* SrCaMnS3 (Pnma): DFT (r2SCAN) c-axis hole mass mh,c 3.2 m₀, hole mass along the a-axis 5.6 m₀, b-axis hole effective mass 12 m₀
* Mg2V2O7 (C2/m): DFT (PBEsol) E_f -2.61 eV per atom; vs experimental value: Mg2V2O7 (triclinic, P-1): formation enthalpy = -2835.9 kJ/mol (298 K)
* PtBi/GaN(000-1) interface: DFT (r2SCAN) specific interface energy γi 1.66 J/m²
* Ru2NbAl (P4/mmm): DFT (r2SCAN) magnitude of CQ(Nb) 7.10 MHz, max. NQR freq. (Nb) 1.18 MHz, Al-site Vzz 0.99 ×10²¹ V/m², EFG asymmetry (Al) 0.00, magnitude of CQ(Al) 3.51 MHz, max. NQR freq. (Al) 1.05 MHz
* calcium hexafluorozirconate (C2/m): DFT (PBEsol) (remark: without LO-TO splitting) maximum zone-center phonon frequency (no LO-TO splitting) 621 cm^-1; vs experimental value: CaZrF6 (Fm-3m): highest zone-centre phonon = 637 cm⁻¹ (powder, 295 K, micro-Raman)
* MgCdSe2 (P-4m2), Cd on Mg's site, in the growth that favours it most: r2SCAN+rVV10 with HSE06 band edges formation energy for EF in the middle of the band gap 0.00 eV
* Cs2Cu2Cd2SeS3 (Cm): DFT-LDA E_f -0.75 eV per atom
* Sr5NpN5 (C2): DFT (r2SCAN) [10−1] hole mass 2.3 m₀, effective mass of holes at an angle of 26° to [101] 5.4 m₀, b-axis hole effective mass 6.5 m₀